DFT-r2SCAN gives Ni₂CuZn₆ (space group #164) an atomic volume of 12.5 Å^3/atom. r²SCANh predicts that YTiTaO6 (space group Cm) has an atomic volume of 12.8 Å^3/atom. DFT-r2SCAN gives Sc₂Pt₂Si (space group #15) an atomic volume of 17.4 Å^3/atom. BEEF-vdW gives In₂Al₄PSb₅ (space group #156) an atomic volume of 30.9 Å^3/atom. r²SCAN+rVV10 predicts that EuIn2Se2S2 (space group Cccm) has an atomic volume of 26.5 Å^3/atom. DFT-r2SCAN predicts that Ti2AlC MAX phase (space group P63/mmc) (-1% uniaxial strain along [1-100]) has an atomic volume of 13.8 Å^3/atom. r²SCAN+U+rVV10 predicts that MnMoO₄ (space group #82) has an atomic volume of 27.3 Å^3/atom. In the lab, MnMoO4 (C2/m) shows a volume of 14.23 Å³/atom (diffraction). DFT-PBEsol predicts that ThSi2-type BaGe₂ has an atomic volume of 27.3 Å^3/atom. Experimentally, it has a volume of 27.93 Å³/atom (diffraction). DFT-r2SCAN predicts that BaAg₃ (space group #166) has an atomic volume of 27.4 Å^3/atom. SCAN+rVV10 gives C40 TaSi₂ (space group #181) an atomic volume of 14.2 Å^3/atom. Experimentally, it has a volume of 14.47 Å³/atom (diffraction). DFT-r2SCAN gives Pd₉Si₂ (space group #62) an atomic volume of 14.6 Å^3/atom. DFT-r2SCAN gives Sc₃B₄O (space group #166) an atomic volume of 10.3 Å^3/atom. DFT-r2SCAN gives Cu₂O (space group #227) an atomic volume of 24.5 Å^3/atom. Experimentally, Cu2O (Pn-3m) has a volume of 12.97 Å³/atom (diffraction). HISS+SOC predicts that CuAsS (space group P-3m1) has an atomic volume of 19.3 Å^3/atom. Experiment gives CuAsS (Pnma) a volume of 19.35 Å³/atom (298 K, diffraction). MACE-MPA-0 (machine-learned potential) gives FePdCu₂ (space group #99) an atomic volume of 13.0 Å^3/atom. MACE-MPA-0 (machine-learned potential) predicts that Ba2OsBiO6 (space group R-3) (-1.5% uniaxial strain along [1-100]) (remark: not the ground state; doubtful: the cells may differ in a second way, such as a distortion that only some of them made, so their differences needn't come from the stated change) has an atomic volume of 15.9 Å^3/atom.